Researchers measured Ba3CoNb2O9 (P-3m1, 15 atoms per cell, 0.244 K, neutron powder diffraction) and found that its unit cell volume is 204.2 Å³.
When C7H5 (P21, Z = 4, diffraction) is measured, the unit cell volume is 484.4 Å³.
When NdO (rock salt, Fm-3m, Z = 4, phase prepared at high pressure) is measured, the unit cell volume is 124.6 Å³.
When Fe2B (tetragonal, I4/mcm, Z = 4) is measured, the unit cell volume is 109.6 Å³.
Researchers measured LaS2 (Pnma, Z = 8, diffraction) and found that its unit cell volume is 550.3 Å³.
Researchers measured Dy2MoO6 (C2/c, 72 atoms per cell, diffraction) and found that its unit cell volume is 927 Å³.
When Ca (bcc, Im-3m, 2 atoms per cell, 773 K) is measured, the unit cell volume is 89.55 Å³.
Researchers measured Ni2Si (orthorhombic Co2Si-type, Pnma, Z = 4, 300 K, Pbnm setting, powder x-ray diffraction) and found that its unit cell volume is 131.9 Å³.